With DFT (r2SCAN), we obtain for rhombohedral Pt2Au3 (R-3m) a bulk modulus K of 193 GPa. With DFT (r2SCAN), we obtain for Nb-site La in hexagonal Nb3S4 (P63/m) (1 in 12) a lattice constant a of 9.714 Å, a unit cell dimension c of 3.451 Å, an average distance from the dopant site to its 8 nearest neighbors of 2.947 Å and a per-atom volume change ΔV/V0 of 6.610 %. Calculations on electron transport in orthorhombic Sr2Cu2O5 (Pbam) with r2SCAN + SOC (remark: The undoped crystal's own electrons and holes change the coefficient by 10 μV/K or more up to 10²¹ per cm³ at 300 K, up to 10²¹ at 600 K and up to 10²¹ at 900 K, and the second set's often at heavier doping and lower temperature too. Those values hang on the overlap, and on giving electrons and holes the same relaxation time. r2SCAN can close a real gap) yield a S at carrier concentration 1e+18 cm⁻³ and T = 600 K of -26 μV K⁻¹, a S at carrier concentration 1e+19 cm⁻³ and T = 600 K of -26 μV K⁻¹, a S at carrier concentration 1e+20 cm⁻³ and T = 600 K of -28 μV K⁻¹ and a S at carrier concentration 1e+21 cm⁻³ and T = 600 K of -35 μV K⁻¹. With HSE06+D3, we obtain for monoclinic Mg2BrI3 (Pm) a shortest Mg–X distance (X in the first shell) of 2.705 Å and a distance from Mg to its farthest first-shell neighbor of 2.911 Å. Calculations on hexagonal vanadium diboride with DFT (r2SCAN) yield a volume per atom of 7.8 Å³/atom. As measured, VB2 (P6/mmm) has a volume of 7.82 Å³/atom (diffraction). With DFT (r2SCAN), we obtain for tetragonal Ag2Ga2Bi (P4/mbm) an EFG tensor eigenvalue Vzz for Bi of -7.94 ×10²¹ V/m², a bismuth electric field gradient (EFG) asymmetry parameter of 0.00, a magnitude of the Bi quadrupole coupling constant of 81.0 MHz and a maximum bismuth nuclear quadrupole resonance (NQR) frequency of 13.5 MHz. Calculations on monoclinic Hg5S2SeTe2 (C2/m) with DFT (PBEsol) yield a wavenumber of the lowest-lying optical phonon at the Brillouin zone centre (negative if imaginary) of 35.24 1/cm. With Boltzmann equation in r2SCAN, we obtain for monoclinic Pd2TiO6 (C2/m) (temperature: 300) an orientation-averaged phonon thermal conductivity at 300 K from r²SCAN Boltzmann transport calculations of 21.96 W/m-K, a smallest principal value of the lattice thermal conductivity tensor at 300 K calculated with the r²SCAN functional of 9.47 W/m-K, a lattice thermal conductivity anisotropy κ_max/κ_min at 300 K (r2SCAN) of 4.3, a r2SCAN average phonon linewidth-to-frequency ratio at 300 K of 1.9 % and an off-diagonal share of the lattice thermal conductivity at 300 K from r2SCAN Boltzmann transport of 1.92 %.